At the r²SCAN level, Ba2PdCu3 in #69 shows a unscreened plasma energy of free electrons of 3.80 eV, a least unscreened plasma energy over polarisations of 2.98 eV, a lowest plasmon of 6.54 eV, a sunlight absorbed by an opaque piece of 50 %, a daylight through a 10 nm film of 35 % and a width of hyperbolic range of 0.00 eV.

At the r2SCAN+rVV10 level, Na6ZnBr8 in #225 shows a shear modulus of 13 GPa and a Young's modulus of 33 GPa.

At the r²SCAN level, Mg3ScS4 in #65 shows a formation energy of -1.70 eV/atom.

According to SCAN+rVV10, LaSc3S4 in #221 (+1.5% (001) biaxial strain) has a density of states within about 0.2 eV of the Fermi level of 0.577 states/eV per atom, an energy relative to the unstrained cell of 4.650 meV/atom and a mean in-plane stress, positive in tension of 3.412 GPa.

According to HSE06, alpha-tungsten monocarbide (+0.75% (11-20) biaxial strain) has a volume of 10.4 Å³/atom. In the lab, unstrained WC (P-6m2) shows a volume of 10.32 Å³/atom (diffraction).

At the r²SCAN level, Hf6C5 in C2/m shows a shear modulus of 166 GPa, a Young's modulus of 394 GPa, a Poisson ratio of 0.19, a density of 12.5 g/cm³, a hydrostatic bulk modulus of 209 GPa and a universal anisotropy index of 0.01.

At the r2SCAN+U level, TlVW2O8 in #164 shows an electron density of states mass of 15 m_e, an effective density of conduction states at 300 K of 1.4e+21 per cm³, a distance to the next conduction band of its spin of 1.01 eV, a hole mass of 6.2 m_e, a hole density of states mass of 11 m_e and an effective density of valence states at 300 K of 8.7e+20 per cm³.

At the r²SCAN level, ZnCd2Al2Se6 in #1 (remark: without LO-TO splitting) shows a highest zone-center phonon frequency of 358 cm-1.